| compound | space group | case | theory | remark | result | lab value |
|---|---|---|---|---|---|---|
| Li2InAlTe4 | I-4 | - | hybrid DFT (HSE06) | - | computed direct band gap 2.73 eV | - |
| TaVO5 | P-1 | - | hybrid DFT (HSE06) | - | mean atomic volume 11 A^3/atom | TaVO5 (Pnma): volume 16.19 Å³/atom (diffraction) |
| GeIn2MgN4 | I-42m, tetragonal | (100) in-plane biaxial strain of -1% | MS1 | - | energy relative to the unstrained structure 2.022 meV per atom; mean in-plane normal stress in the tension-positive convention -2.024 GPa | - |
| Ca3CoNb2O9 | P-3m1 | - | AM05 | doubtful: it includes the strain energy of another functional's geometry | enthalpy of formation -2.6 eV per atom | - |